Simulation summary

With PBE, we obtain for C substituting for N in willemite-II Si3N4 in I-43d (3.12% C) a unit-cell parameter a of 6.504 angstrom, an average distance from the dopant site to its 3 nearest neighbors of 1.827 angstrom and an atomic volume change ΔΩ/Ω0 of 0.591 %.
Calculations on trigonal MgSeI6 in P312 with optB86b-vdW yield a magnetic moment per atom of 0.0 μB/atom.
Calculations on monoclinic Rb2CoFeO4 in Pc with r2SCAN+U yield a ΔHf of -1.6 eV atom⁻¹.
With r2SCAN+U+rVV10, we obtain for monoclinic CaMnInO4 in P2_1 a magnetic moment per atom of 0.0 μB/atom.
With HSE06@PBE, we obtain for monoclinic In4AlGa3P6As2 in Pm (-2.4% (001) biaxial strain) a calculated direct gap Eg,dir of 0.853 eV.
Calculations on β-Sn in I41/amd (at 6 GPa) with PBEsol yield a volumetric strain of -8.272 %.
With r²SCAN, we obtain for hexagonal CaCu5 in P6/mmm a product of resistivity and electron mean free path along the c direction of 6.691 10⁻¹⁶ Ω m².
In experiments on CsCl (Pm-3m), the formation enthalpy is -443.1 kJ/mol, or -2.296 eV/atom (298.15 K, evaluated thermochemical data). With PBE, we obtain for tetragonal CsCl in I4/mmm a ΔHf of -2.0 eV atom⁻¹.
Calculations on hexagonal MgTi3B8 in P6/mmm with PBEsol yield a GH of 234.9 GPa, a polycrystalline Young's modulus (Hill) of 527.7 GPa, an elastic constant C11 of 612.4 GPa, an elastic constant C12 of 71.04 GPa, an elastic constant C13 of 79.76 GPa and an elastic constant C33 of 436.8 GPa.
Calculations on tetragonal ThSiS in P4/nmm with PBE yield a magnetic moment per atom of 0.0 μB/atom.
As measured, V3Ge (Pm-3n) has a formation enthalpy of -141.2 kJ/mol (cubic, 298 K). Calculations on A15 V3Ge in Pm-3n with PBEsol yield a ΔHf of -0.4 eV atom⁻¹.
With r2SCAN+rVV10, we obtain for RbAlO2 in I-42d a magnetic moment per atom of 0.0 μB/atom.
With HSE06, we obtain for cubic NaSrCoH6 in F-43m a calculated min. direct gap of 4.47 eV.
Calculations on rhombohedral CuScPCl in R3m (at the lattice parameters of CuScAsCl) with vdW-DF yield a magnetic moment per atom of 0.0 μB/atom.
With r2SCAN+rVV10, we obtain for tetragonal CsLi4I3Cl2 in P-4m2 a calculated energy band gap of 4.8 eV.
Calculations on rhombohedral Bi2GeI2 in R-3m with r2SCAN+rVV10 yield a V/N of 37 Å^3/atom.